{"formula": "NbGeSb", "sg": "P4/nmm", "xc": "r2SCAN meta-GGA", "spectral bandwidth of optical hyperbolicity [eV]": 0.00, "C*": 3, "CIELAB L*": 76, "a*": -1, "CIELAB b*": -3, "minimum plasma frequency over polarization directions [eV]": 2.06}
{"formula": "chromium fluoride (CrF3)", "sg": "R-3", "xc": "r²SCAN+U", "net magnetic moment μ [μ_B/atom]": 0.8}
{"formula": "cesium protactinium oxide (CsPaO3)", "sg": "Fd-3m", "case": "(100) surface plane, alternative termination", "xc": "r²SCAN+rVV10", "remark": "may be polar", "surface energy γ [J/m2]": 2.4}
{"formula": "hcp Os", "xc": "DFT (PBEsol)", "elastic-constant Debye temperature TD [K]": 482.9, "experiment": "Debye temperature 500 K (compiled low-temperature limit)"}
{"formula": "normal spinel Mg2SnO4", "xc": "DFT (PBE)", "remark": "doubtful", "directionally averaged hole effective mass (harmonic mean) [m_e]": 0.727}
{"formula": "akimotoite (MgSiO3)", "xc": "AFQMC on cohesion (against r²SCAN)", "AFQMC correction to the cohesive energy [eV/atom]": 0.00}
{"formula": "Zr-Mo-Tc compound ZrMoTc2", "sg": "Fm-3m", "xc": "r2SCAN meta-GGA", "spectral bandwidth of optical hyperbolicity [eV]": 0.00, "C*": 2, "CIELAB L*": 85, "a*": 2, "CIELAB b*": 1, "minimum plasma frequency over polarization directions [eV]": 4.10}
{"formula": "SbTeF", "sg": "Amm2", "xc": "r²SCAN+D4", "E_form [eV/atom]": -1.0}